{"compound": "Gd4BCl5", "space_group": "C2/m", "method": "r2SCAN+rVV10", "volume [Å³ per atom]": 24.9}
{"compound": "La4Ni3O8", "space_group": "I4/mmm", "method": "r2SCAN+U", "volume [Å³ per atom]": 13.9, "experiment": "volume 13.72 Å³/atom (diffraction)"}
{"compound": "Pt", "space_group": "Fm-3m", "method": "PBEsol", "volume [Å³ per atom]": 15.1, "experiment": "volume 15.09 Å³/atom (diffraction)"}
{"compound": "MnNi6Cu", "space_group": "P4/mmm", "method": "r2SCAN", "volume [Å³ per atom]": 10.9}